First-principles data

compound	space group	case	measured	method	result
TiTa5Ge3	#146	+1.6% biaxial strain in the (0001) plane	-	DFT (r2SCAN)	cell parameter a 5.824 Å; c-axis lattice parameter 16.72 Å; crystallographic density D_x 11.88 g/cm³; average nearest-neighbor distance 2.599 Å; shortest Ti–X distance (X in the first shell) 2.585 Å; maximum first-shell Ti–neighbour separation r_max 2.866 Å
L21 GdPd2In	-	-	a = 6.756 Å (diffraction)	DFT-PBEsol	cell parameter a 6.730 Å; crystallographic density D_x 10.57 g/cm³; average nearest-neighbor distance 2.914 Å; shortest In–X distance (X in the first shell) 2.914 Å; maximum first-shell In–neighbour separation r_max 2.914 Å
VZrCN	R3m	-0.5% uniaxial strain along [0001]	-	DFT (r2SCAN)	cell parameter a 3.123 Å; c-axis lattice parameter 15.09 Å; crystallographic density D_x 6.572 g/cm³; average nearest-neighbor distance 2.161 Å; shortest V–X distance (X in the first shell) 2.106 Å; maximum first-shell V–neighbour separation r_max 2.171 Å
hafnium nitride	#194	substitutional O on the N site, 1 in 24	-	DFT (r2SCAN)	cell parameter a 3.141 Å; c-axis lattice parameter 5.438 Å; doped-site bond distance d_avg, averaged over the 6 nearest neighbours 2.312 Å; relative change in mean atomic volume 0.045 %
ordered Mg0.5Zn0.5S	#156	+1.2% biaxial strain in the (0001) plane	-	DFT (r2SCAN)	cell parameter a 3.953 Å; c-axis lattice parameter 6.320 Å; crystallographic density D_x 2.987 g/cm³; average nearest-neighbor distance 2.372 Å; shortest Zn–X distance (X in the first shell) 2.339 Å; maximum first-shell Zn–neighbour separation r_max 2.393 Å
Li2AlGaI8	#5	-	-	DFT (r2SCAN)	cell parameter a 9.283 Å; unit-cell edge length b 11.50 Å; c-axis lattice parameter 9.284 Å; crystallographic density D_x 3.773 g/cm³; average nearest-neighbor distance 2.601 Å; ∠(a, c) of the conventional cell 90.00 deg
RbAgZnS2	#67	-	-	DFT (r2SCAN)	cell parameter a 5.896 Å; unit-cell edge length b 13.45 Å; c-axis lattice parameter 6.371 Å
ferroelectric LiTaO3	R3c	+3% uniaxial strain along [0001]	unstrained LiTaO3 (R3c): density = 7.3 g/cm³; unstrained LiTaO3 (ferroelectric R3c): a = 5.152, c = 13.777 Å (300 K, hexagonal setting, powder XRD)	DFT (r2SCAN)	cell parameter a 5.095 Å; c-axis lattice parameter 14.21 Å; crystallographic density D_x 7.355 g/cm³; average nearest-neighbor distance 1.933 Å; shortest Ta–X distance (X in the first shell) 1.906 Å; maximum first-shell Ta–neighbour separation r_max 2.098 Å